Calculated properties

Compound	Space group	System	Theory	Remark	Result	measured
Sr3LaGe4O12	#229	-	r2SCAN+rVV10	-	frequency of the lowest-lying optic mode at the zone centre 107 cm⁻¹; ω_max(Γ) without LO-TO splitting 581 cm⁻¹	-
Zr(10-11)/MgO(100) junction	-	-	r2SCAN+rVV10	this method failed a lab check: work of separation	work of separation W_sep 1.13 J/m2	-
ZrNi5	#191	-	r2SCAN	-	free-carrier plasma frequency 4.13 eV; root-mean-square Fermi velocity 3.13 ×10⁵ m/s; ρλ 10.1 ×10⁻¹⁶ Ω m²; min. plasma freq. 3.86 eV; ħω_p (max) 4.61 eV; resistivity–mean free path product along the best axis 7.86 ×10⁻¹⁶ Ω m²	-
full-Heusler Ni2TiIn	-	-	r2SCAN	-	mass density 8.33 g/cm³; signed distance to the hull of all other phases (positive above) 24 meV atom⁻¹; atomisation energy per atom 4.45 eV atom⁻¹; DOS at the Fermi level 0.87 per eV per atom	-
Cs2KHfOF5	I4mm	-	r2SCAN	-	energy above the convex hull 4 meV atom⁻¹; atomisation energy per atom 4.98 eV atom⁻¹; mass density 4.96 g/cm³; formation energy E_f calculated with spin–orbit coupling (SOC) -3.395 eV atom⁻¹	-
Na3Ni2OsO6	#12	-	r2SCAN+U	-	energy above the convex hull 0.0 meV atom⁻¹; mass density 6.17 g/cm³; formation energy E_f calculated with spin–orbit coupling (SOC) -1.552 eV atom⁻¹	-
Fe6OF11	#8	-	r2SCAN+U and HSE06	-	optical dielectric constant 2.66; lattice contribution to the static dielectric constant 4.85; index of refraction 1.63; birefringence Δn 0.082; optical reflectivity at photon energies below E_g 0.058; electronic contribution to the polarizability 18.4 Å³ per formula unit	-
La3NiPd	P21/m	-	r2SCAN	-	V/N 27.1 Å3/atom	-
Hg2IrBr8	#12	-	r2SCAN+rVV10	-	hole effective mass at 18° from the c* axis 2.0 m_e; hole band mass in a direction inclined at 18° to [100] 3.3 m_e; hole effective mass along b 6.0 m_e	-
ScFe2Si2	Pbcm	-	r2SCAN	-	elastic stiffness C44 114 GPa; elastic stiffness C55 77.9 GPa; elastic stiffness C66 120 GPa	-
Bi10O12(SeO4)3	#5	vacant Bi site (Va_Bi), Wyckoff 4c, x = 0.24, y = 0.5, z = 0.82	HSE06	-	(+/3-) defect level above the top of the valence band 1.66 eV; (+/3-) defect level below the bottom of the conduction band 2.25 eV	-
Cu9Ag	Pmmm	-	r2SCAN	-	free-carrier plasma frequency 8.46 eV; root-mean-square Fermi velocity 10.9 ×10⁵ m/s; ρλ 7.64 ×10⁻¹⁶ Ω m²; min. plasma freq. 8.26 eV; ħω_p (max) 8.77 eV; resistivity–mean free path product along the best axis 7.18 ×10⁻¹⁶ Ω m²	-
Lu4Zr3O12	#1	Zr self-interstitial (Zr_i)	r2SCAN with HSE06 band edges	-	(+/0) defect level above the top of the valence band 4.56 eV; (+/0) defect level below the bottom of the conduction band 1.39 eV; (0/-) defect level above the top of the valence band 4.84 eV; (0/-) defect level below the bottom of the conduction band 1.11 eV	-
eta-AuSn4	#68	under uniaxial strain of +3% in the [100] direction	MACE-MPA-0 (machine-learned potential)	-	V/N 26.4 Å3/atom	unstrained AuSn4 (Aea2): volume 24.84 Å³/atom (diffraction)
W2AlC	#194	ε_biax = -1.5% in the (10-10) plane	HSE06	without LO-TO splitting	top zone-centre optical mode 727 cm⁻¹	-
La2CeNiPt2Sn3	#38	-	r2SCAN	-	Ni–Sn nearest-neighbor distance 2.73 Å; Pt–Sn nearest-neighbor distance 2.96 Å; Ce–Pt nearest-neighbor distance 3.06 Å; La–Pt nearest-neighbor distance 3.10 Å	-